Crystal	Space group	Theory	Remark	Incompressibility [GPa]	experiment
Pt6Pd5Si	Cmmm	PET-OMat-S (machine-learned potential)	-	207	-
AuCu4Zr	#216	r2SCAN	-	167	-
MoAgNaO4	#74	r2SCAN	-	68	-
SnMgCaSiP4	#7	r2SCAN	-	51	-
LiAl4O8H3	#160	r2SCAN	-	137	-
La2Pt	I4/mcm	PBEsol	-	58	-
RuCaB	#129	PBEsol	doubtful	38	-
Pt4AgZn5	P4/mmm	r2SCAN	-	165	-
Ti8CN2	#12	r2SCAN	-	162	-
Cu4PdZr	#216	r2SCAN	-	169	-
Ti2Si2TeSe	#99	PBEsol	-	83	-
NiMg3Sr	#221	r2SCAN	-	40	-
C12H8CdN8S2	P-1	r2SCAN+rVV10	-	17	-
Sb4Te3	R-3m	LDA	-	46	-
PdRu2Sc8	#44	r2SCAN	-	88	-
In3Ir2Ca2Ge	#8	r2SCAN	-	77	-
Cu6PdPt	#123	PBEsol	-	187	-
CaGeSiO5	C2/c	r2SCAN	-	157	-
C40 titanium disilicide	-	r2SCAN	-	151	TiSi2 (Fddd): bulk modulus = 148.9 GPa (single crystal, Hill average of Nakamura's measured elastic constants)
rock-salt TaC	Fm-3m	r2SCAN	-	341	bulk modulus = 344 GPa (room-temperature experiment of Brown et al. 1966)
Ir2RhBa4O10	#36	r2SCAN	-	106	-
Th2SrH6	#164	r2SCAN	-	72	-
Cu2NiAsS4	I-42m	r2SCAN	-	78	-
ZrYF7	#4	r2SCAN	-	52	-